## Ba₄SnF₁₀ in I4/m, tetragonal
DFT-r2SCAN results
remark: has imaginary modes; without LO-TO splitting
top optical phonon: 309 cm-1

## Ag₂CuSiSe₄ in I-42m, tetragonal
DFT-PBEsol results
remark: without LO-TO splitting
top optical phonon: 382 cm-1

## TiPdGe in P-62m, hexagonal
DFT-PBEsol results
remark: without LO-TO splitting
top optical phonon: 266 cm-1

## Zr₂InAl in P4/mmm, tetragonal, biaxial ε∥ = -1%, (100) plane
HISS results
remark: without LO-TO splitting
top optical phonon: 317 cm-1

## La2Rh2In in P4/mbm
DFT-r2SCAN results
remark: without LO-TO splitting
top optical phonon: 146 cm-1

## L12 TiPd₃ in Pm-3m, cubic, biaxial ε∥ = -2.4%, (111) plane
DFT-HSE06 results
remark: without LO-TO splitting
top optical phonon: 256 cm-1

## AgNi2Sn4 in R-3m
PET-OMat-S (machine-learned potential) results
remark: without LO-TO splitting
top optical phonon: 184 cm-1

## BaSbO₃ in R-3, rhombohedral
HISS+SOC results
remark: without LO-TO splitting
top optical phonon: 696 cm-1
observed: BaSbO3 (breathing-distorted cubic perovskite, Fm-3m): highest zone-centre phonon 672 cm⁻¹ (powder, Raman scattering)

## Ag7Pd2 in I4/mmm
EAM (force field) results
remark: without LO-TO splitting
top optical phonon: 181 cm-1

## BeCa₃O₄ in I-42m, tetragonal
MACE-MPA-0 (machine-learned potential) results
remark: doubtful: it relaxed to a cell whose proportions differ from the given one's by over 8%; without LO-TO splitting
top optical phonon: 572 cm-1

## Ta₂Mo₂C₃ in C2/m, monoclinic
DFT-r2SCAN results
remark: without LO-TO splitting
top optical phonon: 706 cm-1

## Pb2CdS2Se in Cm, +3% biaxial strain in the (001) plane
DFT-PBEsol results
remark: without LO-TO splitting
top optical phonon: 245 cm-1

## SrTeF₆ in C2/m, monoclinic
SevenNet-l3i5 (machine-learned potential) results
remark: doubtful; without LO-TO splitting
top optical phonon: 513 cm-1

## Cs₄IrO₄ in C2/m, monoclinic
DFT-r2SCAN results
remark: without LO-TO splitting
top optical phonon: 695 cm-1

## Al₃Au₄Zn in P4/mmm, tetragonal
PET-MAD-S 1.6 (machine-learned potential) results
remark: without LO-TO splitting
top optical phonon: 294 cm-1

## BaSiTe₃ in P-1, triclinic
r2SCAN+D4 results
remark: without LO-TO splitting
top optical phonon: 386 cm-1